Calculated properties

Task: estimate the DFT-r2SCAN result for TaV<sub>8</sub>W<sub>3</sub> (P3m1).
Answer: volume 14.3 Å³ per atom

Q: What does DFT-r2SCAN give for YAgTe<sub>2</sub> (P-42<sub>1</sub>m)?
A: The volume is 29.9 Å³ per atom.

Q: What does r²SCAN+U give for CsSrCrF<sub>6</sub> (Imma)?
A: The volume is 17.5 Å³ per atom.

Task: estimate the DFT-r2SCAN result for PdPtGe<sub>2</sub> (Pmc2<sub>1</sub>).
Answer: volume 16.3 Å³ per atom

Task: estimate the r²SCAN+D3(BJ)+SOC result for ordered In<sub>0.5</sub>Al<sub>0.5</sub>Sb (R3m).
Answer: volume 31.7 Å³ per atom

Q: What does r²SCAN+rVV10 give for CdAlGeAs<sub>3</sub> (I-4)?
A: The volume is 24.1 Å³ per atom.

Q: What does DFT-r2SCAN give for YAgZn4 (F-43m)?
A: The volume is 17.1 Å³ per atom.

Task: estimate the r²SCAN+D4 result for X2 phase Y<sub>2</sub>SiO<sub>5</sub>.
Answer: volume 13.3 Å³ per atom
In the lab, it shows a volume of 13.83 Å³/atom (diffraction).

Task: estimate the DFT-r2SCAN result for AlLa3MnS7 (P63) (nonmagnetic calculation).
Answer: volume 22.3 Å³ per atom

Q: What does SevenNet-0 (machine-learned potential) give for ordered NbW<sub>0.5</sub>Mo<sub>0.5</sub> (Fm-3m)?
A: The volume is 17.0 Å³ per atom.

Q: What does DFT-PBEsol give for Sc<sub>2</sub>Fe<sub>2</sub>CoAl (C2/m)?
A: The volume is 14.2 Å³ per atom.

Q: What does DFT-r2SCAN give for W (Fd-3m) (+0.75% biaxial strain parallel to (001))?
A: The volume is 16.7 Å³ per atom.
Experiment gives unstrained W (Im-3m) a volume of 15.85 Å³/atom (diffraction).